Zn2STe in P-4m2 by HSE06 hybrid DFT → calculated smallest direct gap 1.923 eV
MoSSe, freestanding sheet, isotropic in-plane strain of +6% by r2SCAN meta-GGA → calculated smallest direct gap 1.069 eV
rhombohedral LaAlO3 in R-3c by HSE06@PBE → calculated smallest direct gap 5.991 eV [experimental value: band gap = 5.6 eV (perovskite)]
BAlP2 in P-4m2 by HSEsol → calculated smallest direct gap 1.371 eV
Li₂CN₂ in I4/mmm, #139 by HSE06 hybrid DFT → calculated smallest direct gap 4.925 eV
Sc2Se2Te, sheet by DFT (PBEsol) → calculated smallest direct gap 1.075 eV
cubic Li₃Sb by GW (G₀W₀@PBE) → calculated smallest direct gap 3.260 eV [experimental value: Li3Sb (Fm-3m): smallest direct gap = 3.1 eV (film, optical)]
SnPtS4, sheet, +2.4% biaxial strain in its plane by DFT (PBEsol) → calculated smallest direct gap 1.730 eV